DFT results

| Compound | Symmetry | lab value | Method | Result |
|---|---|---|---|---|
| BaIrCuZn | R3m | - | DFT-r2SCAN | E_above_hull 37 meV/atom; cohesive energy per atom 3.87 eV/atom; Fermi-level density of states 0.50 per eV per atom; bare electronic specific heat coefficient γ 4.76 mJ/(mol K²); D_calc 8.37 g/cm3; spin-orbit-corrected formation energy per atom -0.224 eV/atom |
| stannite Cu2CdSnSe4 | I-42m | volume = 24.26 Å³/atom (diffraction), density = 5.75 g/cm³ (tetragonal, experimental density) | DFT-r2SCAN | V(300 K) 24.78 Å3/atom; ρ(300 K) 5.65 g/cm3; B_static 60 GPa; incompressibility at 0 K 59 GPa; incompressibility at 300 K 58 GPa; heat capacity Cp at 300 K 193.6 J/(mol K) |